Simulation summary

With r2SCAN, we obtain for Cr3GeRh4 in I4/mmm a d ln M/d ln V of 1.04 and a hydrostatic bulk modulus of 197 GPa.

Calculations on BBe4 in P4/nmm with r2SCAN yield a compression modulus of 141 GPa. As measured, BBe4 (P4/nmm) has a bulk modulus of 123 GPa (298 K, adiabatic).

Calculations on Ru2Si2Y in I4/mmm with r2SCAN yield a highest phonon energy ħω_max of 50 meV.

Calculations on HfTaAlC in P-6m2 with r2SCAN yield a density of states at the Fermi energy including spin-orbit interaction of 0.31 per eV per atom and a cohesion energy calculated with SO coupling of 6.88 eV atom⁻¹.

Calculations on GdB6 in Pm-3m with PBE0 yield an isotropic shear modulus of 102 GPa, an E (polycrystalline average) of 258 GPa, a polycrystalline Poisson's ratio ν of 0.265, a c11 of 491 GPa, a c12 of 29.0 GPa and a c13 of 29.0 GPa. Measurements on it find a Young's modulus of 209 GPa (polycrystal, 96.7% dense), a C11 of 467 GPa (single crystal, 200 K, ultrasonic) and a C12 of 51 GPa (single crystal, 200 K, ultrasonic).

With r²SCAN+rVV10, we obtain for C7H10CuF6NS2 in C2/c an average volume of nitrogen atoms by Bader partitioning of 10.1 Å³, an average volume of hydrogen atoms by Bader partitioning of 6.4 Å³, an average volume of copper atoms by Bader partitioning of 13.1 Å³, an average volume of carbon atoms by Bader partitioning of 7.5 Å³, an average volume of sulfur atoms by Bader partitioning of 27.7 Å³ and an average volume of fluorine atoms by Bader partitioning of 14.7 Å³.

Calculations on the (110) surface of MnFe3CoNi in P4mm (6.9 Å film) with MACE-MPA-0 (machine-learned potential) yield a surface energy per unit area of 2.51 J/m².

With r²SCAN+U, we obtain for Ag3FeO8V2 in C2/c (calculated at 300 K) a frequency at 50% cumulative lattice thermal conductivity for 100 nm grains of 67 cm-1 and a frequency at 90% cumulative lattice thermal conductivity for 100 nm grains of 382 cm-1.

Calculations on Cu10Fe3Mn2S20Sn5 in I222 with r2SCAN yield an electron DOS effective mass of 2.3 m_e, a conduction band effective density of states N_c at 300 K of 8.7e+19 cm⁻³, an energy offset of the next same-spin conduction band of 0.00 eV, a hole eff. mass of 5.2 m_e, a hole DOS mass m_dh of 5.0 m_e and an effective density of states in the valence band at 300 K of 2.8e+20 cm⁻³.

Calculations on CrZn in P4/nmm (parallel spins) with rMS-RPBEl yield a calculated band gap of 0.00 eV.

Calculations on O7P2Sn in P-1 (calculated at 300 K) with r2SCAN yield a cubic anharmonic force as a percentage of the harmonic force at classical thermal displacements of 13, a % of heat-carrying phonon scattering from 4ph processes of 31 and a wave-like tunneling share of κ_L in percent of 9.

With r²SCAN+rVV10 with HSE06 band edges, we obtain for P63/mmc V2AlC(0001) on I41/amd TiO2(101) (remark: this method failed a lab check: a barrier's change between two metals on one substrate) an n-type Schottky barrier height of 0.138 eV and a p-type Schottky barrier height of 3.45 eV.

Calculations on As2FeO8Sc in I-4m2 (calculated at 300 K) with r²SCAN+U yield a lattice thermal conductivity κ_L of 3.4 W/m-K, a phonon thermal conductivity of the isotopically pure crystal of 3.4 W/m-K, a lattice thermal conductivity at a crystallite size of 100 nm of 2.9 W/m-K, a thermal diffusivity α (lattice only) of 1.2 mm²/s, a C_V of 2.70 MJ/(m³ K) and an anharmonic linewidth/frequency (heat-capacity-weighted, %) of 3.5.

Calculations on monoclinic B2S3 in P21/c with r²SCAN-L yield a formation energy from the elements of -0.50 eV atom⁻¹. Experimentally, it has a formation enthalpy of -252.3 kJ/mol (monoclinic, 298 K).

Calculations on B2RuV in Pmc2_1 with r2SCAN yield an elastic tensor component C11 of 501 GPa, an elastic tensor component C12 of 165 GPa, an elastic tensor component C13 of 195 GPa, an elastic tensor component C22 of 408 GPa, an elastic tensor component C23 of 234 GPa and an elastic tensor component C33 of 424 GPa.

With r2SCAN, we obtain for Al3FeZr2 in R-3m a shear modulus G of 85.8 GPa, a Young modulus of 209 GPa, a ν of 0.22, a density of 5.20 g/cm3, a hydrostatic bulk modulus of 122 GPa and a universal anisotropic index of 0.01.

Calculations on C12H22N10O8 in P-1 with r²SCAN+rVV10 yield an elastic tensor component C45 of 1.5 GPa, an elastic tensor component C46 of -1.4 GPa and an elastic tensor component C56 of -0.4 GPa.

With HSE06, we obtain for OSU in P4/nmm a calculated band gap of 0.89 eV.

With r2SCAN, we obtain for Cl6KNaSr2 in R3 (+2.25% [11-20] uniaxial strain, lateral dimensions fixed) a calculated band gap of 5.95 eV.

With PET-OMat-S+D3(BJ) (machine-learned potential), we obtain for CdO in R3m (uniaxial strain ε = +1% along [0001]) a min. optical phonon freq. at Γ (imag. as negative) of 49.80 cm-1.

With G₀W₀@r²SCAN, we obtain for YVO4 in I41/amd a fast impact-ionisation onset E_onset (electrons, G0W0) of 9.15 eV, a calculated G0W0 quasiparticle gap used in the ionisation rate calculation of 5.21 eV, a fast impact ionisation onset E_onset for holes (G₀W₀) of 16.4 eV and a hot-electron lifetime 15 eV above the conduction band edge (G0W0) of 1.35 fs. Measurements on it find a band gap of 3.8 eV (zircon, single crystal, optical absorption and reflectance).

Calculations on BaMgPd2Cd2 in P-3m1 with r2SCAN yield a min. optical phonon freq. at Γ (imag. as negative) of 45.51 cm-1.

Calculations on electrons in Bi3TaO7 in P-1 with HSE06 + spin-orbit coupling yield a Seebeck coefficient (1e+18 cm⁻³ doping, 900 K) of -758 μV K⁻¹, a Seebeck coefficient (1e+19 cm⁻³ doping, 900 K) of -559 μV K⁻¹, a Seebeck coefficient (1e+20 cm⁻³ doping, 900 K) of -360 μV K⁻¹ and a Seebeck coefficient (1e+21 cm⁻³ doping, 900 K) of -156 μV K⁻¹.

Calculations on BaCuErS3 in Cmcm with r²SCAN + spin-orbit coupling yield a relaxation-time-normalized electrical conductivity of the undoped crystal at 900 K of 0.0012 ×10¹⁸ per Ω m s.

With r²SCAN+rVV10, we obtain for S3Sc4 in Cmmm a formation energy from the elements of -1.84 eV atom⁻¹.

Calculations on Bi3Ca10Sb3 in P-62m with r²SCAN+rVV10 (remark: metallic, and in good metals electrons carry most of the heat) yield a B/G ratio of 1.41, a longitudinal speed of sound of 4.04 km s⁻¹, a v_t of 2.44 km s⁻¹, an average elastic wave velocity v_m of 2.70 km s⁻¹, a T_D of 255 K and a theoretical minimum κ_L of 0.50 W/m-K.

With r²SCAN and r²SCAN+rVV10, we obtain for AsBa2BiMg in Cmc2_1 a static k value of 16.0.

Calculations on Tl16Hg7WTe16 in P1 with r2SCAN yield a largest site-resolved magnetic moment of 1.17 Bohr magnetons, a magnetization of 0.00 T and an E(lowest non-FM order) − E(FM) of -2 meV per magnetic atom.

Calculations on Li2RhGe2 in R-3m with r2SCAN yield an atomic volume of 13.7 Å³/atom.

Calculations on the (0001) surface of SrLaGa4 in P6/mmm (ending in half a plane of Sr over 2 Ga) with r2SCAN yield a tensile surface stress τ averaged over in-plane directions of -0.4 N/m.

Calculations on Li2NaS6Sc3 in C2/m with r2SCAN yield a calculated band gap of 1.95 eV.

With HSE06, we obtain for In substituting for Lu in zircon-type LuVO4 in I41/amd (1 in 6) a calculated largest eigenvalue gap in the neighborhood of the Fermi level of 4.625 eV and a calculated energy gap between occupied and unoccupied states of 4.625 eV. In experiments on undoped LuVO4 (I41/amd), the band gap is 3.8 eV (single crystal).